{"compound": "Zr8Mo", "space_group": "I4/mmm", "method": "vdW-DF-C09", "calculated band-gap energy [eV]": 0.00}
{"compound": "Rb2U3SnS8", "space_group": "R3m", "method": "r2SCAN+rVV10", "Sn-site Vzz [×10²¹ V/m²]": -8.82, "asymmetry parameter η of the Sn EFG tensor": 0.00}
{"compound": "hedenbergite (CaFeSi2O6)", "method": "optB86b-vdW", "length of lattice vector a [Å]": 9.957, "lattice parameter b [Å]": 8.864, "c lattice constant [Å]": 5.193, "β [deg]": 103.53, "measured": "a = 9.851, b = 9.021, c = 5.252 Å (powder XRD, on the paper's own axes)"}
{"compound": "Zr3Au2Ga4", "space_group": "C2/m", "method": "r2SCAN", "unscreened free-electron (Drude) plasma energy [eV]": 3.35, "smallest eigenvalue of the unscreened plasma frequency tensor [eV]": 2.92, "first (lowest) plasmon energy [eV]": 14.80, "solar-weighted absorptance of an optically thick sample [%]": 47, "visible light transmittance of a 10 nm film [%]": 25, "spectral width of the hyperbolic regime [eV]": 0.00}